Calculated properties

Calculations on MoTiN<sub>2</sub> in P6<sub>3</sub>/mmc with r²SCAN+SOC yield a calculated band gap of 0.00 eV.

With HSE06, we obtain for BiSbF<sub>6</sub> in Pm a calculated band gap of 5.84 eV.

As measured, W0.5Mo0.5Se2 (monolayer, P63/mmc) has an optical gap of 1.57 eV (monolayer, 300 K, photoluminescence). With PBE0@PBE, we obtain for an isolated sheet of ordered W<sub>0.5</sub>Mo<sub>0.5</sub>Se<sub>2</sub> in Pmmn (thickness of 3 layers) a calculated band gap of 2.14 eV.

With r2SCAN, we obtain for Cs2CuO2 in Immm a calculated band gap of 1.05 eV.

With HSE06, we obtain for ordered K<sub>0.5</sub>Na<sub>0.5</sub>H in R-3m a calculated band gap of 4.49 eV.

With HSE06@PBE, we obtain for InBPSb in R3m (+1.5% (0001) biaxial strain) a calculated band gap of 1.12 eV.

With r2SCAN, we obtain for ZnTaN2 in P-6m2 a calculated band gap of 0.00 eV.

With r2SCAN, we obtain for BiRhY in Pnma a calculated band gap of 0.00 eV.

When ZrSiO4 (I41/amd) is measured, the band gap is 7.1 eV (estimate from synchrotron-excited luminescence spectra). Calculations on reidite (ZrSiO4) in I41/a with HSE06 yield a calculated band gap of 5.98 eV.

With r²SCAN+rVV10, we obtain for NbGaBr<sub>8</sub> in Cmcm (spin-paired calculation) a calculated band gap of 1.71 eV.

Calculations on TcNiBa<sub>2</sub>O<sub>6</sub> in Fm-3m with HSE06 yield a calculated band gap of 1.20 eV.

As measured, PtGa (P213) has a band gap of 0 eV (B20, a metal, no gap). Calculations on PtGa in P213 with r2SCAN yield a calculated band gap of 0.00 eV.